## ceria (cerium(IV) oxide), +2.4% uniaxial strain along [110]
r²SCAN results
volume: 13 Å³ per atom
observed: unstrained CeO2 (Fm-3m): volume 13.18 Å³/atom (298 K, diffraction)

## hexagonal CsFPbTe (P6̄m2, hexagonal)
r²SCAN results
volume: 33 Å³ per atom